crystal & symmetry & system & functional & remark & calculated band gap [eV] & lab value \\
\hline
γ-dinickel orthosilicate & - & - & HSE06+D3 & D3 may have made this false & 4.96 & - \\
Hf6C2N5 & P-3m1 & - & DFT-r2SCAN & - & 0.00 & - \\
C₁₂H₁₄Cl₂N₂Pd & P1̄ & - & DFT-HSE06 & - & 4.08 & - \\
BaZnOS (barium zinc oxysulfide) & Cmcm & with r2SCAN cell and atomic positions & QSGW with the vertex & - & 4.41 & optical gap = 3.9 eV (give or take 0.3, at an unstated temperature, by diffuse-reflectance spectroscopy) \\
Cs2TiO3 & Cmcm & - & DFT-HSE06 & - & 5.11 & - \\
Ti₃TaNb₂W₃Al₃ & Imm2 & +2% isotropic strain within the (001) plane & DFT-PBEsol & - & 0.00 & - \\
Ce₂H₂ICl₃ & P3m1 & - & DFT-HSE06 & - & 4.01 & - \\
InAl₇N₅AsP₂ & Pm & [010] axis strained uniaxially by -1% & r2SCAN+D3(BJ)+SOC & - & 0.00 & - \\